Simulation summary

According to r2SCAN, GaRu<sub>2</sub>Y<sub>2</sub> (space group Immm) has a free-carrier plasma energy without interband screening of 3.76 eV, a lowest bare plasma energy over all polarisations of 2.88 eV, a lowest-energy plasmon of 13.42 eV, a solar-weighted absorptance of an optically thick sample of 42 %, a VLT (10 nm film) of 25 % and a bandwidth of hyperbolic dispersion of 0.00 eV.
According to r2SCAN, Sn<sub>2</sub>ZnAu<sub>6</sub> (space group Cmmm) has a free-carrier plasma energy without interband screening of 5.55 eV, a lowest bare plasma energy over all polarisations of 5.45 eV, a lowest-energy plasmon of 10.06 eV, a −Re(ε)/Im(ε) at a wavelength of 633 nm of 1.1, a solar-weighted absorptance of an optically thick sample of 22 % and a VLT (10 nm film) of 22 %.
At the r2SCAN level, PdTi<sub>4</sub>N<sub>2</sub> (space group Cmcm) shows a free-carrier plasma energy without interband screening of 3.24 eV, a lowest bare plasma energy over all polarisations of 2.02 eV, a lowest-energy plasmon of 11.56 eV, a −Re(ε)/Im(ε) at a wavelength of 633 nm of 0.10, a solar-weighted absorptance of an optically thick sample of 43 % and a VLT (10 nm film) of 27 %.
According to r2SCAN, Pt<sub>2</sub>PdSc (space group P4/mmm) has a free-carrier plasma energy without interband screening of 4.81 eV, a lowest bare plasma energy over all polarisations of 4.45 eV, a lowest-energy plasmon of 11.20 eV, a solar-weighted absorptance of an optically thick sample of 42 %, a VLT (10 nm film) of 10 % and a bandwidth of hyperbolic dispersion of 0.00 eV.
At the r2SCAN level, VIrSi (space group P-6m2) shows a free-carrier plasma energy without interband screening of 4.21 eV, a lowest bare plasma energy over all polarisations of 3.33 eV, a lowest-energy plasmon of 22.26 eV, a solar-weighted absorptance of an optically thick sample of 45 %, a VLT (10 nm film) of 21 % and a bandwidth of hyperbolic dispersion of 0.00 eV.
According to r2SCAN, Zn<sub>5</sub>PdTi<sub>4</sub> (space group P4/mmm) has a free-carrier plasma energy without interband screening of 2.27 eV, a lowest bare plasma energy over all polarisations of 1.20 eV, a lowest-energy plasmon of 14.37 eV, a −Re(ε)/Im(ε) at a wavelength of 633 nm of 0.11, a solar-weighted absorptance of an optically thick sample of 43 % and a VLT (10 nm film) of 25 %.
At the r2SCAN level, Co<sub>2</sub>NbB<sub>2</sub> (space group P2<sub>1</sub>/m) shows a free-carrier plasma energy without interband screening of 3.12 eV, a lowest bare plasma energy over all polarisations of 2.65 eV, a lowest-energy plasmon of 21.68 eV, a solar-weighted absorptance of an optically thick sample of 42 %, a VLT (10 nm film) of 19 % and a bandwidth of hyperbolic dispersion of 0.00 eV.
At the r2SCAN level, Rh<sub>3</sub>La<sub>2</sub>Si<sub>5</sub> (space group Ibam) shows a free-carrier plasma energy without interband screening of 2.60 eV, a lowest bare plasma energy over all polarisations of 2.17 eV, a lowest-energy plasmon of 16.13 eV, a solar-weighted absorptance of an optically thick sample of 48 %, a VLT (10 nm film) of 33 % and a bandwidth of hyperbolic dispersion of 0.00 eV.
At the r2SCAN level, potassium graphite (space group Fddd) shows a free-carrier plasma energy without interband screening of 4.17 eV, a lowest bare plasma energy over all polarisations of 0.95 eV, a lowest-energy plasmon of 2.48 eV, a width of the transparency window above the plasmon of 0.77 eV, a −Re(ε)/Im(ε) at a wavelength of 633 nm of 3.4 and a solar-weighted absorptance of an optically thick sample of 48 %. Experiment gives it a plasma energy of 5.8 eV (unscreened, graphite intercalation compound, EELS).
According to r2SCAN, RuW<sub>3</sub>V<sub>4</sub> (space group Pmmm) has a free-carrier plasma energy without interband screening of 5.95 eV, a lowest bare plasma energy over all polarisations of 5.74 eV, a lowest-energy plasmon of 12.10 eV, a −Re(ε)/Im(ε) at a wavelength of 633 nm of 0.10, a solar-weighted absorptance of an optically thick sample of 35 % and a VLT (10 nm film) of 15 %.
At the r2SCAN level, Ag<sub>3</sub>Ba<sub>2</sub>P<sub>4</sub> (space group Ibam) shows a free-carrier plasma energy without interband screening of 2.97 eV, a lowest bare plasma energy over all polarisations of 2.56 eV, a lowest-energy plasmon of 0.89 eV, a width of the transparency window above the plasmon of 0.00 eV, a solar-weighted absorptance of an optically thick sample of 66 % and a VLT (10 nm film) of 41 %.
According to r2SCAN, Zr4NiC3 (space group P63/mmc) has a free-carrier plasma energy without interband screening of 2.50 eV, a lowest bare plasma energy over all polarisations of 1.93 eV, a lowest-energy plasmon of 16.31 eV, a −Re(ε)/Im(ε) at a wavelength of 633 nm of 0.02, a solar-weighted absorptance of an optically thick sample of 46 % and a VLT (10 nm film) of 25 %.
According to r2SCAN, RhMg<sub>2</sub>Ge (space group R3m) has a free-carrier plasma energy without interband screening of 5.01 eV, a lowest bare plasma energy over all polarisations of 1.34 eV, a lowest-energy plasmon of 15.21 eV, a −Re(ε)/Im(ε) at a wavelength of 633 nm of 0.47 and a solar-weighted absorptance of an optically thick sample of 40 %.
According to r2SCAN, MgCu3 (space group Pm-3m) has a free-carrier plasma energy without interband screening of 8.85 eV, a lowest-energy plasmon of 9.86 eV, a −Re(ε)/Im(ε) at a wavelength of 633 nm of 3.6, a solar-weighted absorptance of an optically thick sample of 19 %, a VLT (10 nm film) of 52 % and a mean ε2 over 800–2500 nm (interband only, no Drude term) of 5.0.
At the r2SCAN level, Na2ZnSn3 (space group Cm) shows a free-carrier plasma energy without interband screening of 2.48 eV, a lowest bare plasma energy over all polarisations of 1.85 eV, a lowest-energy plasmon of 11.89 eV, a solar-weighted absorptance of an optically thick sample of 46 %, a VLT (10 nm film) of 17 % and a bandwidth of hyperbolic dispersion of 0.00 eV.
According to r2SCAN, InPd<sub>3</sub>Hf<sub>2</sub> (space group Cmmm) has a free-carrier plasma energy without interband screening of 3.90 eV, a lowest bare plasma energy over all polarisations of 2.60 eV, a lowest-energy plasmon of 12.49 eV, a −Re(ε)/Im(ε) at a wavelength of 633 nm of 0.29, a solar-weighted absorptance of an optically thick sample of 44 % and a VLT (10 nm film) of 41 %.
According to r2SCAN, Pd<sub>4</sub>Te (space group P-42<sub>1</sub>c) has a free-carrier plasma energy without interband screening of 2.67 eV, a lowest bare plasma energy over all polarisations of 2.38 eV, a −Re(ε)/Im(ε) at a wavelength of 633 nm of 0.04, a solar-weighted absorptance of an optically thick sample of 43 %, a VLT (10 nm film) of 28 % and a bandwidth of hyperbolic dispersion of 0.00 eV.
According to r2SCAN, PdNiTi (space group C2/m) has a free-carrier plasma energy without interband screening of 3.68 eV, a lowest bare plasma energy over all polarisations of 3.38 eV, a lowest-energy plasmon of 11.15 eV, a solar-weighted absorptance of an optically thick sample of 46 %, a VLT (10 nm film) of 18 % and a bandwidth of hyperbolic dispersion of 0.00 eV.
At the r2SCAN level, B20 manganese monosilicide shows a free-carrier plasma energy without interband screening of 2.86 eV, a lowest-energy plasmon of 21.51 eV, a solar-weighted absorptance of an optically thick sample of 50 %, a VLT (10 nm film) of 24 % and a mean ε2 over 800–2500 nm (interband only, no Drude term) of 31. Experiment gives it a plasma energy of 2.3 eV (infrared optical conductivity).
According to r2SCAN, Sn<sub>2</sub>Ni<sub>4</sub>La<sub>3</sub> (space group C2/m) has a free-carrier plasma energy without interband screening of 2.56 eV, a lowest bare plasma energy over all polarisations of 1.90 eV, a lowest-energy plasmon of 12.47 eV, a −Re(ε)/Im(ε) at a wavelength of 633 nm of 0.00, a solar-weighted absorptance of an optically thick sample of 45 % and a VLT (10 nm film) of 26 %.
According to r2SCAN, Co<sub>2</sub>NdB<sub>2</sub> (space group I4/mmm) has a free-carrier plasma energy without interband screening of 4.10 eV, a lowest bare plasma energy over all polarisations of 3.78 eV, a lowest-energy plasmon of 14.15 eV, a solar-weighted absorptance of an optically thick sample of 47 %, a VLT (10 nm film) of 29 % and a bandwidth of hyperbolic dispersion of 0.00 eV.
According to r2SCAN, V2CrMn (space group F-43m) has a free-carrier plasma energy without interband screening of 4.86 eV, a lowest-energy plasmon of 10.05 eV, a solar-weighted absorptance of an optically thick sample of 42 %, a VLT (10 nm film) of 14 % and a mean ε2 over 800–2500 nm (interband only, no Drude term) of 29.
According to r2SCAN, AlGaRhNi (space group Pmmm) has a free-carrier plasma energy without interband screening of 6.34 eV, a lowest bare plasma energy over all polarisations of 5.01 eV, a lowest-energy plasmon of 18.96 eV, a −Re(ε)/Im(ε) at a wavelength of 633 nm of 0.04, a solar-weighted absorptance of an optically thick sample of 41 % and a VLT (10 nm film) of 35 %.
According to r2SCAN+rVV10, Bi<sub>2</sub>AgSr (space group P4/nmm) has a free-carrier plasma energy without interband screening of 4.40 eV, a lowest bare plasma energy over all polarisations of 2.95 eV, a lowest-energy plasmon of 2.30 eV, a width of the transparency window above the plasmon of 0.00 eV, a −Re(ε)/Im(ε) at a wavelength of 633 nm of 1.3 and a solar-weighted absorptance of an optically thick sample of 36 %.